Calculations on BaNdGaO4 [P212121] with r2SCAN yield an optical dielectric constant of 4.06, an ionic contribution to the dielectric constant of 14.3, a refractive index (RI) of 2.02, an optical birefringence of 0.018, a normal-incidence reflectivity from ε∞ of 0.113 and an optical polarizability of 12.5 Å³ per formula unit.
With r2SCAN+rVV10, we obtain for C12H5N5O2S6 [P-1] a m*_DOS (electrons) of 7.7 m0, a CB effective density of states at room temperature of 5.4e+20 cm^-3, an energy offset of the second conduction band from the first of 0.00 eV, an effective mass of holes of 5.3 m0, a valence-band density-of-states effective mass of 7.1 m0 and an effective valence band density of states (300 K) of 4.8e+20 cm^-3.
Calculations on monoclinic S3Tm2 [P2_1/m] with r2SCAN yield an electron effective mass along b of 0.39 m0, an electron m* at 3° relative to the a–b plane normal of 0.90 m0 and an effective mass mn* for electrons 3° away from the a axis of 1.9 m0.
Calculations on a (10-1)-oriented surface of triclinic Nb2S9 [P-1] (S-terminated, with S, S, S, S, S and 2 S beneath, from the bulk band edges) with r2SCAN+rVV10 yield an E_vac − E_CBM of 3.94 eV.
With r2SCAN, we obtain for Mg2PtSi2 [C2/m] a volume per atom of 17.1 Å³/atom.
With TPSSh, we obtain for the Zr_Sn defect in tetragonal O4SnSr2 [P4_2/ncm] (1/4 substitution) a calculated maximum bandgap in the neighbourhood of the Fermi energy of 4.261 eV and a calculated E_gap (HOMO-LUMO) of 4.261 eV. In the lab, undoped O4SnSr2 (Cmce) shows an optical gap of 4.6 eV (roughly, at an unstated temperature, by optical absorption).
With HSE06, we obtain for O 1s in orthorhombic BaLu2O4 [Pnma] a binding energy with respect to the top of the valence band of 526.20 eV.
With r2SCAN with HSE06 band edges, we obtain for the Co_i defect in 3C-CSi [F-43m] a ZPL energy for hole capture by the 0 charge state of 1.41 eV, a Franck–Condon shift for hole capture at charge 0 of 0.34 eV, a mean phonon energy Eph for capture of a hole by the 0 charge state of 79 meV, a lower bound on the Huang–Rhys factor S for hole capture in charge state 0 of 4.3, a classical barrier height Eb for nonradiative h⁺ capture at q = 0 of 0.84 eV and a free-to-bound emission peak (radiative hole capture, initial q = 0) of 1.07 eV.